Simulation summary

Task: estimate the DFT (PBEsol) result for L21 ZrCu$_2$Al.
Answer: lowest zone-center optical phonon frequency (negative if imaginary) 134.7 cm⁻¹, direction-averaged CLTE at 300 K 11.12 ppm/K, Gruneisen gamma at 300 K 1.766, molar heat capacity at constant pressure and 300 K 95.92 J/(mol K) and standard entropy at 298.15 K 133.16 J/(mol K)

Task: estimate the DFT (PBEsol) result for ordered CuI$_{0.5}$Cl$_{0.5}$ (P-4m2, #115).
Answer: direction-averaged CLTE at 300 K 13.04 ppm/K, Gruneisen gamma at 300 K 1.152, molar heat capacity at constant pressure and 300 K 48.74 J/(mol K) and standard entropy at 298.15 K 85.90 J/(mol K)

Task: estimate the PET-OMAD, anharmonic (SCPH), at 300 K, on a structure that the potential relaxed and DFT didn't result for Li$_2$As (Fm-3m, #225) (temperature: 300).
Answer: V(300 K) from SCPH with an ML potential 18.44 Å³/atom and vibrational entropy at 300 K from SCPH with a machine-learning potential 85.5 J/(mol K)

Task: estimate the r²SCAN, harmonic, at constant volume result for CsV$_3$O$_6$(SeO$_3$)(TeO$_3$) (P6$_3$, #173).
Answer: r²SCAN-calculated harmonic lattice heat capacity C$_v$ at 298 K 331 J/(mol K)

Q: What does DFT (PBEsol) give for ordered GaP$_{0.5}$As$_{0.5}$ (P-4m2, #115)?
A: The lowest zone-center optical phonon frequency (negative if imaginary) is 70.08 cm⁻¹, the direction-averaged CLTE at 300 K is 5.664 ppm/K, the Gruneisen gamma at 300 K is 0.743, the molar heat capacity at constant pressure and 300 K is 45.32 J/(mol K) and the standard entropy at 298.15 K is 59.24 J/(mol K).
When GaP0.5As0.5 (alloy, F-43m) is measured, the linear thermal expansion coefficient is 5.91 10⁻⁶/K (lattice constant measurements).

Q: What does r²SCAN+U, harmonic, at constant volume give for CeMgF$_6$ (R-3, #148)?
A: The vibrational heat capacity C$_v$ at 298 K from r2SCAN+U harmonic phonons is 171.2 J/(mol K).

Task: estimate the DFT (PBEsol) result for ordered ZnSe$_{0.5}$S$_{0.5}$ (P-4m2, #115).
Answer: direction-averaged CLTE at 300 K 6.911 ppm/K, Gruneisen gamma at 300 K 0.805, molar heat capacity at constant pressure and 300 K 46.44 J/(mol K) and standard entropy at 298.15 K 65.56 J/(mol K)

Task: estimate the PBEsol, quasi-harmonic to first order, at constant pressure result for Pd3Tl2Se2 (R-3m).
Answer: isobaric heat capacity C$_p$ at 300 K (PBEsol) 177.8 J/(mol K)

Q: What does PET-OMAD-S (machine-learned potential) give for ordered In$_{0.5}$Ga$_{0.5}$N (P-4m2, #115)?
A: The lowest zone-center optical phonon frequency (negative if imaginary) is 140.2 cm⁻¹, the direction-averaged CLTE at 300 K is 4.469 ppm/K, the Gruneisen gamma at 300 K is 0.866, the molar heat capacity at constant pressure and 300 K is 37.92 J/(mol K) and the standard entropy at 298.15 K is 40.26 J/(mol K).

Task: estimate the r²SCAN+rVV10, quasi-harmonic to first order, at constant pressure, with the electrons' part, if any result for La$_2$ThBe$_3$Si$_3$ (P6$_3$/mcm, #193).
Answer: r2SCAN-calculated heat capacity Cp at 300 K 196.2 J/(mol K)

Task: estimate the PBEsol, quasi-harmonic to first order, at constant pressure, with the electrons' part, if any result for Ca$_4$MgRh$_6$Sb$_6$ (Im-3m, #229).
Answer: isobaric heat capacity C$_p$ at 300 K (PBEsol) 413 J/(mol K)

Q: What does DFT (PBEsol) give for rock salt CsBr?
A: The direction-averaged CLTE at 300 K is 37.92 ppm/K, the Gruneisen gamma at 300 K is 1.615, the molar heat capacity at constant pressure and 300 K is 52.26 J/(mol K) and the standard entropy at 298.15 K is 117.00 J/(mol K).
In the lab, CsBr (Pm-3m) shows a linear thermal expansion coefficient of 47.1 10⁻⁶/K (283 K), a Grüneisen parameter of 1.93 (expansion), a heat capacity of 52.2 J/(mol K) (298.15 K) and a standard entropy of 27.1 cal/(mol K) (298.15 K).

Task: estimate the PBEsol, harmonic, at constant volume result for CsIn$_4$As$_2$ (I4/mmm, #139) (element: Cs).
Answer: harmonic lattice specific heat at 298 K computed with the PBEsol functional 170.1 J/(mol K)

Task: estimate the DFT (PBEsol) result for NbO (Pm-3m) (at 3 GPa).
Answer: lowest zone-center optical phonon frequency (negative if imaginary) 168.2 cm⁻¹, direction-averaged CLTE at 300 K 4.516 ppm/K, Gruneisen gamma at 300 K 1.383, molar heat capacity at constant pressure and 300 K 40.08 J/(mol K) and standard entropy at 298.15 K 38.94 J/(mol K)
Experiment gives NbO (Pm-3m) at ambient pressure a linear thermal expansion coefficient of 4.8 10⁻⁶/K (295 to 1123 K, quoted in a table), a heat capacity of 41.3 J/(mol K) (300 K) and a standard entropy of 48.1 J/(mol K) (298 K).

Task: estimate the PET-MAD corrected by r²SCAN, by thermodynamic integration result for Zr5CuSn3 (P63/mcm).
Answer: melting temperature T$_m$ 2084 K, latent heat of melting from a potential corrected by density functional theory 330.3 kJ/mol and relative volume change upon melting from a DFT-corrected interatomic potential 7.0 %

Q: What does self-consistent phonons (a learned potential corrected by PBEsol, on DFT's structure as the potential relaxed it when warm) give for LiLuS$_2$ (R-3m, #166) (temperature: 300)?
A: The F$_{vib}$(300 K) from SCPH with a PBEsol-corrected MLIP is -7.8 meV atom⁻¹, the vibrational entropy at 300 K (SCPH, PBEsol-corrected ML potential) is 117.6 J/(mol K) and the SCPH phonon stabilisation temperature with an interatomic potential corrected to PBEsol is 0.0 K.